First-principles data

Formula  Space group  System  lab value  Functional  Remark  Result
GaAl2P2As  I-4m2  -  -  GGA-PBEsol  -  lattice constant a 3.909 Å; lattice constant c 16.57 Å; density 3.418 g/cm³; mean distance to the nearest neighbour 2.383 Å
Ga3NP2  I-4m2  (001)-plane biaxial strain: +0.75%  -  GGA-PBEsol  -  lattice constant a 3.668 Å; lattice constant c 15.10 Å; density 4.661 g/cm³; mean distance to the nearest neighbour 2.191 Å; shortest distance from N to its first shell of neighbours 2.074 Å; longest distance from N to its first shell of neighbours 2.074 Å
zinc-blende CdTe  F-43m  -  a = 6.483 Å (300 K), density = 5.8 g/cm³ (zincblende, 300 K)  GGA-PBEsol  -  lattice constant a 6.493 Å; density 5.824 g/cm³; mean distance to the nearest neighbour 2.812 Å; shortest distance from Cd to another atom 2.812 Å
B3 beryllium monosulfide  -  +2.4% uniaxial deformation along [111]  unstrained BeS (ZnS type, F-43m): density = 2.36 g/cm³; unstrained BeS (zinc blende, F-43m): a = 4.863 Å (298 K, X-ray diffraction)  GGA-PBEsol  -  lattice constant a 4.877 Å; density 2.353 g/cm³; mean distance to the nearest neighbour 2.105 Å; shortest distance from Be to its first shell of neighbours 2.105 Å; longest distance from Be to its first shell of neighbours 2.134 Å; mean transverse strain -0.387 %
Heusler LiPd2Ge  Fm-3m  -  a = 6.01 Å (Heusler (L2_1A type), X-ray diffraction)  r²SCAN  -  lattice constant a 6.027 Å; density 8.874 g/cm³; mean distance to the nearest neighbour 2.610 Å
alpha-zirconium  P63/mmc  at p = 1.5 GPa  Zr (P63/mmc) at ambient pressure: density = 6520 kg/m³ (standard conditions); Zr (α, hP2, P63/mmc) at ambient pressure: a = 3.232, c = 5.148 Å (298 K)  GGA-PBEsol  -  lattice constant a 3.167 Å; lattice constant c 5.101 Å; density 6.839 g/cm³; mean distance to the nearest neighbour 3.138 Å; shortest distance from Zr to its first shell of neighbours 3.138 Å; longest distance from Zr to its first shell of neighbours 3.167 Å
sodium hexafluorophosphate (NaPF6)  Fm-3m  -  a = 7.614 Å (single crystal, single-crystal X-ray diffraction)  r²SCAN  doubtful  lattice constant a 7.712 Å
lanthanum monoiodide (LaI)  P63/mmc  -  a = 3.929, c = 9.712 Å (diffraction)  GGA-PBEsol  -  lattice constant a 3.912 Å; lattice constant c 9.445 Å; density 7.052 g/cm³; mean distance to the nearest neighbour 3.268 Å
NaMgAs  P4/nmm  -  a = 4.417, c = 7.13 Å (diffraction)  GGA-PBEsol  -  lattice constant a 4.378 Å; lattice constant c 7.131 Å; density 2.970 g/cm³; mean distance to the nearest neighbour 2.778 Å
AlBNAs  R3m  (0001)-plane biaxial strain: -3%  -  GGA-PBEsol  -  lattice constant a 3.153 Å; lattice constant c 16.43 Å; density 4.460 g/cm³; mean distance to the nearest neighbour 1.767 Å; shortest distance from N to its first shell of neighbours 1.572 Å; longest distance from N to its first shell of neighbours 1.572 Å
c-boron monoarsenide  -  +3.6% uniaxial deformation along [111]  unstrained BAs (F-43m): a = 4.777 Å, density = 5.22 g/cm³  GGA-PBEsol  -  lattice constant a 4.825 Å; density 5.074 g/cm³; mean distance to the nearest neighbour 2.077 Å; shortest distance from B to its first shell of neighbours 2.077 Å; longest distance from B to its first shell of neighbours 2.127 Å; mean transverse strain -0.336 %
TaRu2Al  P4/mmm  -  -  GGA-PBEsol  -  lattice constant a 3.085 Å; lattice constant c 6.042 Å; density 11.85 g/cm³; mean distance to the nearest neighbour 2.645 Å
HfCo2Si  P4/mmm  -  -  GGA-PBEsol  -  lattice constant a 2.776 Å; lattice constant c 6.470 Å; density 10.80 g/cm³; mean distance to the nearest neighbour 2.459 Å; mean distance from Si to its 8 nearest neighbours 2.364 Å
InGa3GeO8  P1  -  -  LDA  -  lattice constant a 3.033 Å; lattice constant b 6.263 Å; lattice constant c 7.984 Å
LuGaO3  P63/mmc  -1.2% uniaxial deformation along [1-100]  unstrained LuGaO3 (phase not stated): density = 8.8 g/cm³  GGA-PBEsol  -  lattice constant a 3.390 Å; lattice constant c 11.62 Å; density 8.342 g/cm³; mean distance to the nearest neighbour 1.978 Å; shortest distance from Ga to its first shell of neighbours 1.913 Å; longest distance from Ga to its first shell of neighbours 1.967 Å
cubic dilithium sulfide  -  (111)-plane biaxial strain: -2.4%  unstrained Li2S (Fm-3m): density = 1.66 g/cm³ (given as specific gravity); unstrained Li2S (fluorite, Fm-3m): a = 5.7 Å  GGA-PBEsol  -  lattice constant a 5.586 Å; density 1.752 g/cm³; mean distance to the nearest neighbour 2.405 Å; shortest distance from S to its first shell of neighbours 2.405 Å; longest distance from S to its first shell of neighbours 2.460 Å; strain normal to the (111) plane 1.083 %
In2SeS  P-6m2  -  -  PBE+D3(BJ)  -  lattice constant a 3.956 Å; lattice constant c 16.36 Å
θ-CuGa2  -  point defect Al_Ga, doped with 6.25% aluminum  -  GGA-PBEsol  -  lattice constant a 2.801 Å; lattice constant c 5.758 Å; mean distance from the doped site to its 9 nearest neighbours 2.656 Å; change in volume per atom 0.021 %
L12 LaTl3  Pm-3m  -  a = 4.806 Å (experimental value quoted from Gambino et al. 1968)  GGA-PBEsol  -  lattice constant a 4.791 Å; density 11.35 g/cm³; mean distance to the nearest neighbour 3.388 Å
rock-salt caesium chloride  Fm-3m  -  a = 7.1 Å (β (B1), above 730 K), density = 3.23 g/cm³ (halite type, high-temperature phase)  GGA-PBEsol  -  lattice constant a 6.902 Å; density 3.401 g/cm³; mean distance to the nearest neighbour 3.451 Å
InBSb2  P-4m2  -  -  GGA-PBE  -  lattice constant a 4.110 Å; lattice constant c 6.267 Å; density 5.790 g/cm³; mean distance to the nearest neighbour 2.498 Å; mean distance from In to its 4 nearest neighbours 2.797 Å
hcp elemental magnesium  -  at p = 1 GPa  Mg (P63/mmc) at ambient pressure: density = 1.738 g/cm³ (at STP); Mg (hcp, P63/mmc) at ambient pressure: a = 3.209, c = 5.211 Å (powder, 300 K, X-ray diffraction)  GGA-PBEsol  -  lattice constant a 3.144 Å; lattice constant c 5.124 Å; density 1.841 g/cm³; mean distance to the nearest neighbour 3.140 Å; shortest distance from Mg to its first shell of neighbours 3.140 Å; longest distance from Mg to its first shell of neighbours 3.144 Å
Ni6GaSn  P-6m2  -  -  GGA-PBE  -  lattice constant a 5.218 Å; lattice constant c 4.170 Å
loellingite iron diarsenide  -  +1.5% uniaxial deformation along [100]  FeAs2 (Pnnm): a = 5.301, b = 5.986, c = 2.882 Å (diffraction, on the paper's own axes); unstrained FeAs2 (loellingite, Pnnm): density = 7.472 g/cm³ (calculated from X-ray cell)  GGA-PBEsol  -  lattice constant a 5.330 Å; lattice constant b 5.895 Å; lattice constant c 2.828 Å; density 7.688 g/cm³; mean distance to the nearest neighbour 2.332 Å; shortest distance from As to its first shell of neighbours 2.332 Å